Calculated properties

(100) SrAg₂GeSi surface (#107), 6.6 Å film; r²SCAN; calculated VBM–CBM gap 0.00 eV
C11H12O7S (P21/m); HSE; calculated VBM–CBM gap 4.49 eV
In2Te (R-3m), at 2 GPa; HISS+SOC; calculated VBM–CBM gap 0.00 eV
Sn5Si2C (Cmm2); HSEsol; calculated VBM–CBM gap 0.00 eV
cubic GaV₄Se₈; RPBE; calculated VBM–CBM gap 0.00 eV; vs measured: band gap 0.17 eV (cubic lacunar spinel, single crystal, 300 K, infrared reflectivity)
MgGa₁₄Sn (#38); r²SCAN; calculated VBM–CBM gap 0.00 eV
MoSi2-type Ti₂Pd, -2.25% uniaxial strain along [100]; HSE; calculated VBM–CBM gap 0.00 eV
KVO₂(SO₄)·H₂O (#19); r²SCAN; calculated VBM–CBM gap 1.94 eV
HfZrRe₄ (#216); AM05; calculated VBM–CBM gap 0.00 eV
La7Ru2Sn2 (Imm2); r²SCAN; calculated VBM–CBM gap 0.00 eV
Na₂AlGaSSe₃ (#1), on the lattice of Cu2AlGaSSe3; HSE; calculated VBM–CBM gap 3.51 eV
La₅MgCo₂ (#71); r²SCAN; calculated VBM–CBM gap 0.00 eV
Zn₄S₃Te (#25); HSE; calculated VBM–CBM gap 2.36 eV
Ba₃CaPa₂N₆ (#12); HSE; calculated VBM–CBM gap 0.99 eV
C₁₄H₁₂CoN₂O₁₀ (#2); rVV10; calculated VBM–CBM gap 0.78 eV
Cu₃Rh₃Se₈ (#166); HSE; calculated VBM–CBM gap 0.00 eV
In₂(N₂H₆)F₈·2H₂O (#2); DD-r²SCANH with spin-orbit coupling; calculated VBM–CBM gap 10.47 eV
TiTaCN (#157); rev-vdW-DF2; calculated VBM–CBM gap 0.00 eV
Mg₃P₂O₈ (#64); CAM-B3LYP; calculated VBM–CBM gap 10.51 eV
Tl₄NpF₁₀ (#12); r²SCAN; calculated VBM–CBM gap 0.00 eV
Ga₂SbAs (#187), on the lattice of Al2SbAs; GGA-PBEsol; calculated VBM–CBM gap 0.00 eV; vs measured: unstrained GaAs0.5Sb0.5 (alloy, F-43m): band gap 0.81 eV
Fe7Ni (Pmmm); PBEsol+SOC; calculated VBM–CBM gap 0.00 eV
K₃Ge(OH)S₃·H₂O (#2); HSE; calculated VBM–CBM gap 4.39 eV; vs measured: band gap 3.7 eV (triclinic)
barium tin tetrafluoride (#166); HSE; calculated VBM–CBM gap 4.88 eV